First-principles data

[r2SCAN+rVV10 and HSE06] orthorhombic Cs₂CoSe₂ (Ibam): high-frequency dielectric constant ε_∞ = 4.20, ionic dielectric constant = 3.09, refractive index (RI) = 2.05, birefringence = 0.241, reflectivity below the band gap = 0.118, electronic polarizability volume = 21.1 Å³ per formula unit
[r2SCAN+U and HSE06] triclinic BaMgCo₂F₈ (P-1): high-frequency dielectric constant ε_∞ = 2.19, ionic dielectric constant = 4.80, refractive index (RI) = 1.48, birefringence = 0.061, reflectivity below the band gap = 0.037, electronic polarizability volume = 11.5 Å³ per formula unit
[r2SCAN] trigonal Ho₂CF₂ (P-3m1): high-frequency dielectric constant ε_∞ = 6.15, ionic dielectric constant = 19.9, refractive index (RI) = 2.48, birefringence = 0.618, reflectivity below the band gap = 0.181, electronic polarizability volume = 10.8 Å³ per formula unit
[r2SCAN] orthorhombic AgPS (Pnma): high-frequency dielectric constant ε_∞ = 9.09, ionic dielectric constant = 2.01, refractive index (RI) = 3.02, birefringence = 0.153, reflectivity below the band gap = 0.252, electronic polarizability volume = 10.9 Å³ per formula unit
[r2SCAN and r2SCAN+rVV10] monoclinic BS₂ (P2₁/c): high-frequency dielectric constant ε_∞ = 4.27, ionic dielectric constant = 0.36, refractive index (RI) = 2.07, birefringence = 0.704, reflectivity below the band gap = 0.121, electronic polarizability volume = 7.60 Å³ per formula unit
[r2SCAN] cubic Cu₆TaNbSe₈ (F-43m): high-frequency dielectric constant ε_∞ = 6.75, ionic dielectric constant = 0.26, refractive index (RI) = 2.60, birefringence = 0.000, reflectivity below the band gap = 0.197, electronic polarizability volume = 57.1 Å³ per formula unit
[r2SCAN] orthorhombic SnO₂ (Pbcn): high-frequency dielectric constant ε_∞ = 4.15, ionic dielectric constant = 7.13, refractive index (RI) = 2.04, birefringence = 0.059, reflectivity below the band gap = 0.117, electronic polarizability volume = 4.41 Å³ per formula unit; vs experimental value: SnO2 (P42/mnm): refractive index 2.09 (at 589 nm); SnO2 (cassiterite, P42/mnm): size of the birefringence 0.098 (at 589 nm); SnO2 (rutile, P42/mnm): electronic permittivity 3.9
[r2SCAN+U and HSE06] maricite NaNiPO₄: high-frequency dielectric constant ε_∞ = 2.96, ionic dielectric constant = 9.75, refractive index (RI) = 1.72, birefringence = 0.005, reflectivity below the band gap = 0.070, electronic polarizability volume = 6.92 Å³ per formula unit
[PBE0] fluorite-type PbF₂: high-frequency dielectric constant ε_∞ = 3.00; vs experimental value: electronic permittivity 2.9 (fluorite, approximate value)
[PBE+D3] diopside (CaMgSi₂O₆) (C2/c): high-frequency dielectric constant ε_∞ = 3.02
[HSE06] rhombohedral Tl₂AgI₃ (R-3): high-frequency dielectric constant ε_∞ = 6.10, refractive index (RI) = 2.47, birefringence = 0.026, reflectivity below the band gap = 0.179, electronic polarizability volume = 31.0 Å³ per formula unit
[r2SCAN] Ba3Ga3TaSi2O14 (P321): high-frequency dielectric constant ε_∞ = 3.31, ionic dielectric constant = 8.59, refractive index (RI) = 1.82, birefringence = 0.044, reflectivity below the band gap = 0.084, electronic polarizability volume = 34.1 Å³ per formula unit
[HSE06] tetragonal SrMnF₄ (I4₁/a): high-frequency dielectric constant ε_∞ = 2.18, refractive index (RI) = 1.48, birefringence = 0.003, reflectivity below the band gap = 0.037, electronic polarizability volume = 5.93 Å³ per formula unit
[PBEsol+U] triclinic Sr₅Ti₅O₁₃ (P-1): high-frequency dielectric constant ε_∞ = 7.73, ionic dielectric constant = 58.6, refractive index (RI) = 2.78, birefringence = 0.494, reflectivity below the band gap = 0.222, electronic polarizability volume = 49.7 Å³ per formula unit
[r2SCAN+U and HSE06] ZnV3O8 (Cm) (remark: has imaginary modes): high-frequency dielectric constant ε_∞ = 6.05, refractive index (RI) = 2.46, birefringence = 0.280, reflectivity below the band gap = 0.178, electronic polarizability volume = 20.6 Å³ per formula unit, highest polar longitudinal optical phonon frequency = 1048 cm^-1
[r2SCAN+U and HSE06] monoclinic FeSnWO₆ (C2/c): high-frequency dielectric constant ε_∞ = 5.33, ionic dielectric constant = 18.1, refractive index (RI) = 2.31, birefringence = 0.326, reflectivity below the band gap = 0.157, electronic polarizability volume = 14.3 Å³ per formula unit
[r2SCAN] hexagonal YInO₃ (P6₃cm): high-frequency dielectric constant ε_∞ = 4.05
[HSE06, on the structure from r2SCAN+U] CoMnV4O12 (C2): high-frequency dielectric constant ε_∞ = 4.11
[r2SCAN+U and HSE06] monoclinic ZnNiF₅ (C2/c): high-frequency dielectric constant ε_∞ = 2.86, ionic dielectric constant = 4.57, refractive index (RI) = 1.69, birefringence = 0.212, reflectivity below the band gap = 0.066, electronic polarizability volume = 7.43 Å³ per formula unit
[HSE06] Sr3CoIrO6 (C2/c): high-frequency dielectric constant ε_∞ = 4.40, refractive index (RI) = 2.10, birefringence = 0.248, reflectivity below the band gap = 0.126, electronic polarizability volume = 18.9 Å³ per formula unit
[r2SCAN+U and HSE06] Sr2SnMoO6 (P21/c): high-frequency dielectric constant ε_∞ = 4.35, ionic dielectric constant = 14.3, refractive index (RI) = 2.09, birefringence = 0.060, reflectivity below the band gap = 0.124, electronic polarizability volume = 16.5 Å³ per formula unit
[HSE06] orthorhombic Rb₂CuCl₃ (Pnma): high-frequency dielectric constant ε_∞ = 2.69, refractive index (RI) = 1.64, birefringence = 0.034, reflectivity below the band gap = 0.059, electronic polarizability volume = 14.3 Å³ per formula unit
[HSE06] orthorhombic Rb₂Pd₃Se₄ (Fddd): high-frequency dielectric constant ε_∞ = 6.63, refractive index (RI) = 2.57, birefringence = 0.383, reflectivity below the band gap = 0.194, electronic polarizability volume = 36.7 Å³ per formula unit
[r2SCAN] rhombohedral Ba₃SrY₂Sb₂O₁₂ (R3): high-frequency dielectric constant ε_∞ = 3.90, ionic dielectric constant = 18.7, refractive index (RI) = 1.97, birefringence = 0.011, reflectivity below the band gap = 0.107, electronic polarizability volume = 34.7 Å³ per formula unit
[r2SCAN+U and HSE06] spinel Co₂SiO₄: high-frequency dielectric constant ε_∞ = 3.79, ionic dielectric constant = 5.15, refractive index (RI) = 1.95, birefringence = 0.000, reflectivity below the band gap = 0.103, electronic polarizability volume = 7.79 Å³ per formula unit; vs experimental value: Co2SiO4 (beta (modified spinel), Imma): refractive index 1.91 (at 589 nm, least principal value)
[r2SCAN] rhombohedral BaBiO₃ (R-3) (remark: has imaginary modes): high-frequency dielectric constant ε_∞ = 8.45, ionic dielectric constant = 29.9, refractive index (RI) = 2.91, birefringence = 0.108, reflectivity below the band gap = 0.238, electronic polarizability volume = 14.1 Å³ per formula unit; vs experimental value: BaBiO3 (C2/m): electronic permittivity 7 (fit of reflectivity spectra)
[r2SCAN+U and HSE06] monoclinic MnIn₂F₈ (C2/m): high-frequency dielectric constant ε_∞ = 2.29, ionic dielectric constant = 5.15, refractive index (RI) = 1.51, birefringence = 0.058, reflectivity below the band gap = 0.042, electronic polarizability volume = 10.6 Å³ per formula unit
[r2SCAN] tetragonal Sc₂O₂Te (I4/mmm): high-frequency dielectric constant ε_∞ = 8.58, ionic dielectric constant = 45.4, refractive index (RI) = 2.93, birefringence = 0.455, reflectivity below the band gap = 0.241, electronic polarizability volume = 13.9 Å³ per formula unit
[r2SCAN] keatite (SiO₂) (P4₃2₁2): high-frequency dielectric constant ε_∞ = 2.27, ionic dielectric constant = 2.07, refractive index (RI) = 1.51, birefringence = 0.010, reflectivity below the band gap = 0.041, electronic polarizability volume = 2.90 Å³ per formula unit; vs experimental value: SiO2 (amorphous): electronic permittivity 2.13 (293 K, square of refractive index); SiO2 (amorphous, fused silica): refractive index 1.484 (at 313.2 nm); SiO2 (quartz, P3121): size of the birefringence 0.009 (amethyst quartz)
[HSE06] C8H10K2N2Zn (C2/c): high-frequency dielectric constant ε_∞ = 2.39, refractive index (RI) = 1.55, birefringence = 0.013, reflectivity below the band gap = 0.046, electronic polarizability volume = 22.7 Å³ per formula unit
[HSE06] rhombohedral BaMn₂V₂O₈ (R-3): high-frequency dielectric constant ε_∞ = 4.09, refractive index (RI) = 2.02, birefringence = 0.073, reflectivity below the band gap = 0.114, electronic polarizability volume = 21.0 Å³ per formula unit